First-principles data

NiHf4Si in #124, point defect Si_Ni^{0}, calculated in a cell of 24 atoms by DFT-r2SCAN -> density of states N(E) averaged over approximately EF ± 0.4 eV 0.806 states/eV per atom
Ga5CuO8 in #216 by DFT-r2SCAN -> density of states N(E) averaged over approximately EF ± 0.4 eV 0.432 states/eV per atom, spin polarization near the Fermi level -20.34 %, maximum site-projected spin moment 0.102 μB
ScZr2N3 in C2/m by DFT-r2SCAN -> density of states N(E) averaged over approximately EF ± 0.4 eV 0.270 states/eV per atom
Pt6Ta7 in #166 by DFT-HSE06 -> density of states N(E) averaged over approximately EF ± 0.4 eV 0.496 states/eV per atom
PtTa4 in #87 by DFT-PBEsol -> density of states N(E) averaged over approximately EF ± 0.4 eV 0.755 states/eV per atom, modulus of rigidity (Hill average) 82.63 GPa, Hill Young's modulus EH 221.4 GPa, second-order elastic constant C11 336.1 GPa, second-order elastic constant C12 168.0 GPa, second-order elastic constant C13 188.5 GPa
Nb5TaC3Te6 in #8 by HSE03 -> density of states N(E) averaged over approximately EF ± 0.4 eV 0.249 states/eV per atom
Pd6AlHf in #123 by DFT-r2SCAN -> density of states N(E) averaged over approximately EF ± 0.4 eV 0.455 states/eV per atom
Ti2IrRh9 in P4/mmm, neutral Rh-on-Ir antisite, 48-atom cell by DFT-PBEsol -> density of states N(E) averaged over approximately EF ± 0.4 eV 0.914 states/eV per atom
V3WS4Te4 in #187 by PBEsol+SOC -> density of states N(E) averaged over approximately EF ± 0.4 eV 0.585 states/eV per atom, maximum site-projected spin moment 0.747 μB, maximum on-site orbital magnetic moment (absolute value) 0.018 μB
hexagonal SnMn3 in #194 by DFT-r2SCAN -> density of states N(E) averaged over approximately EF ± 0.4 eV 0.743 states/eV per atom, spin polarization near the Fermi level -48.40 %, maximum site-projected spin moment 3.849 μB; vs measured: ordered moment 2.54 μB (single crystal, for Mn, single-crystal neutron diffraction at 300 K)
GaAlZr12O2 in #148 by DFT-r2SCAN -> density of states N(E) averaged over approximately EF ± 0.4 eV 0.813 states/eV per atom
Ga2RhRu in #123, point defect V_Rh^{0}, calculated in a cell of 32 atoms by BEEF-vdW -> density of states N(E) averaged over approximately EF ± 0.4 eV 0.448 states/eV per atom
CaLaSe2 in I41/amd, neutral Ca vacancy, 32-atom cell by DFT-HSE06 -> density of states N(E) averaged over approximately EF ± 0.4 eV 0.314 states/eV per atom
Nb3SnPb2O9 in #65 by DFT-r2SCAN -> density of states N(E) averaged over approximately EF ± 0.4 eV 0.365 states/eV per atom
Sn2AlBa3O9 in #164, point defect Al_i^{0}, calculated in a cell of 30 atoms by DFT-HSE06 -> density of states N(E) averaged over approximately EF ± 0.4 eV 0.043 states/eV per atom
Rh5W3 in #38, point defect V_W^{0} (site 2 of 3), calculated in a cell of 32 atoms by DFT-PBEsol -> density of states N(E) averaged over approximately EF ± 0.4 eV 0.743 states/eV per atom